Computed values

Formula  Symmetry  Method  Average linear thermal expansion coefficient at 300 K [10⁻⁶/K]  Grüneisen parameter at 300 K  C_p at 300 K [J/(mol K)]  Absolute entropy at 298.15 K [J/(mol K)]  experimental value
rock salt BaS  -  PET-OMAD-S (machine-learned potential)  12.96  1.369  48.92  80.76  linear thermal expansion coefficient = 12 10⁻⁶/K (cubic, 298 to 1273 K), heat capacity = 49.4 J/(mol K) (298.15 K, evaluated compilation), standard entropy = 78.2 J/(mol K) (298.15 K, evaluated compilation)
Pt6ZnSn  No. 225  PBEsol  10.26  2.747  202.00  328.16  -
L12 AuCu3  Pm-3m  PBEsol  13.63  2.244  98.60  143.08  linear thermal expansion coefficient = 15.9 10⁻⁶/K (Cu3Au I, ordered, 293 K), heat capacity = 24.5 J/(mol K) for Cu0.75Au0.25 (298.15 K, isothermal calorimetry), standard entropy = 37.15 J/(mol K) for Cu0.75Au0.25 (S(298.15 K) - S(0) from isothermal calorimetry)
B2 CoAl  Pm-3m  PET-OMAD-S (machine-learned potential)  9.535  1.626  43.46  41.92  standard entropy = 54.4 J/(mol K) (cubic, 298 K)
In4SbP3  No. 215  PET-OMAD-S (machine-learned potential)  6.471  0.795  185.76  282.80  -
K4SeS  No. 123  PBEsol  26.41  1.311  150.06  249.72  -
SnSi  F-43m  PET-OMAD-S (machine-learned potential)  5.027  0.623  45.00  63.92  -
rock salt NaBr  -  PBEsol  38.71  1.660  51.34  85.70  linear thermal expansion coefficient = 42 10⁻⁶/K (rocksalt, 293 K), Grüneisen parameter = 1.56 (298.15 K, thermodynamic), heat capacity = 51.38 J/(mol K) (298 K), standard entropy = 86.82 J/(mol K) (B1, 298 K)
Cd2SeS  No. 115  PET-OMAD-S (machine-learned potential)  4.306  0.479  94.80  160.52  -
W  Im-3m  PBEsol  4.388  1.691  24.18  33.02  linear thermal expansion coefficient = 4.5 10⁻⁶/K (fiber), Grüneisen parameter = 1.62 (bcc), heat capacity = 24.3 J/(mol K) (300 K), standard entropy = 33.5 J/(mol K) (bcc, 298 K)
rock salt RbI  -  PBEsol  42.01  1.648  52.64  118.24  linear thermal expansion coefficient = 39.2 10⁻⁶/K (283 K), Grüneisen parameter = 1.5 (expansion), heat capacity = 53 J/(mol K), standard entropy = 118.4 J/(mol K) (B1, 298.15 K)
zinc blende GeC  No. 216  LDA  3.273  0.825  32.60  28.16  -